Simulation summary

r²SCAN+rVV10 gives rubidium lanthanum oxide (RbLaO2) in R-3m a cell volume per atom of 20 Å³/atom. In the lab, RbLaO2 (R-3m) shows a volume of 19.82 Å³/atom (diffraction).

r²SCAN predicts that Mo3O8 in Cmmm has a cell volume per atom of 13 Å³/atom.

r²SCAN gives scandium chromium iron silicide (ScCrFeSi2) in Pbcm a cell volume per atom of 14 Å³/atom.

GGA-PBE gives Ga2AlPAs2 in I-4m2 a cell volume per atom of 23 Å³/atom.

r²SCAN+rVV10 predicts that 2H-NbTe2 in P63/mmc has a cell volume per atom of 27 Å³/atom. Experiment gives NbTe2 (C2/m) a volume of 26.20 Å³/atom (diffraction).

r²SCAN+U+rVV10 gives V2OBr4 in C2/m a cell volume per atom of 24 Å³/atom.

HSE06+D3 gives manganese niobium sulfide (MnNb2S4) in Pc a cell volume per atom of 17 Å³/atom.

GGA-PBEsol gives Heusler HfPd2Al in Fm-3m a cell volume per atom of 16 Å³/atom.

GGA-PBE predicts that TiNb2CN2 in P-6m2 has a cell volume per atom of 11 Å³/atom.

MACE-MPA-0 (machine-learned potential) gives In3AlAs4 in R3m a cell volume per atom of 28 Å³/atom.

r²SCAN gives PdPBr in Cmcm a cell volume per atom of 22 Å³/atom.

r²SCAN+rVV10 gives PbS2 in I4/mcm a cell volume per atom of 23 Å³/atom.